Computed values

Compound, Space group, System, Method, Remark, Result, lab value
Ir-Ag-Cu-Al compound IrAgCu2Al4, #156, -, rev-vdW-DF2, doubtful: it includes the strain energy of another functional's geometry, formation enthalpy -0.36 eV/atom, -
monoclinic Ga2O3, -, Ti_{Ga}–Ca_{Ga}, HSE, -, ε(+/0) − E_v 0.48 eV; E_c − ε(+/0) 3.70 eV, -
yttrium manganese oxide YMnO3, #14, -, r2SCAN+U, -, mean atoms-in-molecules (AIM) charge on Y 2.23 e; mean atoms-in-molecules (AIM) charge on Mn 1.77 e; mean atoms-in-molecules (AIM) charge on O -1.33 e, -
V-Co-Al compound VCoAl, #63, -, r²SCAN, -, reflectance (λ = 450 nm) 50 %; reflectance (λ = 550 nm) 53 %; reflectance (λ = 633 nm) 57 %; reflectance (λ = 650 nm) 58 %, -
C9H7Br2NO2, Cc, -, r2SCAN+rVV10, -, VB1–VB2 splitting 0.00 eV, -
potassium lanthanum niobium oxide KLa2NbO6, #12, -, r²SCAN, -, Fröhlich coupling constant α for electrons 5.07; electron polaron binding energy E_p 333 meV; average LO phonon energy 62 meV, -
Ni-Pt-Au compound NiPt2Au, #166, -, r2SCAN + SOC, -, orbital contribution to the Au magnetic moment with spins oriented along the c axis 0.009 μ_B, -
indium gold iodide InAuI2, #12, -, HSE, -, theoretical E_g^dir 1.985 eV, -
Cs4TlBi3, Pmm2, -, r2SCAN+rVV10, -, formation enthalpy -0.46 eV/atom, -
Rb2Pb2(CO3)3, #199, -, r²SCAN, -, electric field gradient V_zz at Rb -2.00 ×10²¹ V/m²; EFG asymmetry parameter η at the Rb site 0.00; absolute value of eQV_zz/h at the rubidium nucleus 6.45 MHz; position of the highest-frequency peak in the rubidium NQR spectrum 3.23 MHz; electric field gradient V_zz at Pb 5.36 ×10²¹ V/m²; EFG asymmetry parameter η at the Pb site 0.00, -
Mg2CdSeS2, Cmc21, Cd vacancy, DD-RSH-CAM, -, ε(4+/3+) − E_v 0.02 eV; E_c − ε(4+/3+) 4.26 eV; ε(3+/2+) − E_v 0.28 eV; E_c − ε(3+/2+) 4.00 eV; ε(2+/0) − E_v 1.69 eV; E_c − ε(2+/0) 2.59 eV, -
gadolinium platinum silicide GdPt2Si, #62, -, r²SCAN, -, cell volume per atom 17.7 Å³/atom, -
Nb2Ru, I4/mmm, -, rMS-RPBEl, -, formation enthalpy -0.21 eV/atom, -
AgInS2, Pna21, "(100) surface, ending in AgInS2 over AgInS2 and AgInS2, from the bulk band edges", r²SCAN, -, surface electron affinity χ 5.18 eV, -
Ba5Nb3O3F20, #176, -, HSE, -, maximum absolute site-projected moment within F spheres 0.48 μ_B, -
yttrium copper indium sulfide Y2CuInS4, #63, -, r²SCAN, -, cell volume per atom 22.8 Å³/atom, -
Ba2CaSe3, Fddd, -, r2SCAN+rVV10, -, CBM effective mass 0.43 m₀, -
copper nickel iron fluoride CuNiFeF6, #102, -, r2SCAN+U, -, elastic stiffness constant C11 141 GPa; elastic stiffness constant C12 108 GPa; elastic stiffness constant C13 99.1 GPa; elastic stiffness constant C33 194 GPa; elastic stiffness constant C44 15.5 GPa; elastic stiffness constant C66 93.7 GPa, -
scandium rhodium germanide ScRhGe, #189, -, r²SCAN, -, Sc 3d PDOS at E_F (states/eV/Sc atom) 0.34; Rh 4d PDOS at E_F (states/eV/Rh atom) 0.38; Ge 4s PDOS at E_F (states/eV/Ge atom) 0.019; Ge 4p PDOS at E_F (states/eV/Ge atom) 0.21, -
titanium iron ruthenium germanide TiFeRuGe, #216, T = 300 K, r²SCAN, -, ω at 50% κ_ph accumulation 125 cm-1; ω at 90% κ_ph accumulation 240 cm-1, -
GeO2, P21/c, -, GGA-PBEsol, without LO-TO splitting, highest Γ-point phonon frequency 1015 cm-1, "GeO2 (rutile-type, P42/mnm): highest zone-centre phonon = 873 cm⁻¹ (300 K, micro-Raman spectroscopy)"
Ge(SO3)2, #14, "V_{O}, Wyckoff position 4e at (0.28, 0.17, 0.97)", r2SCAN with HSE06 band edges, -, no-phonon line energy for electron trapping by the defect in charge state +1 2.82 eV; Franck-Condon shift d_FC for capture of an electron by a center of charge +1 1.35 eV; mean phonon energy ħω for electron capture at q = +1 69 meV; classical nonradiative multiphonon (NMP) barrier for electron capture in charge state +1 0.40 eV; PL peak position for radiative electron capture by the +1 charge state 1.47 eV; 300 K emission peak width (FWHM) for capture of a CBM electron by the +1 charge state 0.77 eV, -
Ba2Ag2ZnO2Se2, #64, n-type conduction, r2SCAN + SOC, -, absolute Seebeck coefficient S(T = 900 K) at doping level N = 1e+18 cm⁻³ -479 uV/K; absolute Seebeck coefficient S(T = 900 K) at doping level N = 1e+19 cm⁻³ -285 uV/K; absolute Seebeck coefficient S(T = 900 K) at doping level N = 1e+20 cm⁻³ -117 uV/K, -
VCrW6, Pmmn, 2 + 2 superlattice, GGA-PBEsol, -, cell volume per atom 14.9 Å³/atom, -
Bi4Cu4W7O29(SO3), #1, -, r²SCAN, -, cell volume per atom 13.2 Å³/atom, -
iron cobalt gallium germanide Fe8Co4GaGe3, #215, -, AM05, -, theoretical bandgap 0.00 eV, -
La3B2N4, #71, -, r2SCAN+rVV10, -, formation enthalpy -1.57 eV/atom, -
RbBiPo2, R-3m, -, r2SCAN+rVV10, -, E_above_hull 0.0 meV per atom; E_coh 2.63 eV/atom; mass per unit volume 7.23 g/cm3; DFT+SOC formation energy -0.462 eV/atom, -
La3WO7, P21/m, -, r2SCAN+U, -, E_above_hull 10 meV per atom; mass per unit volume 7.24 g/cm3, -
β-AgBiSe2, -, -, r2SCAN shifted to the HSE06 gap, -, ordinary refractive index at 589 nm 6.04; index of refraction for c-polarized light (589 nm) 6.08, -
Mg-Zn-Al compound MgZn2Al3, #65, -, r²SCAN, -, formation enthalpy 0.03 eV/atom, -
lithium yttrium plutonium telluride Li4Y3PuTe8, #166, -, r2SCAN+rVV10, -, Pu local moment 4.95 μ_B, -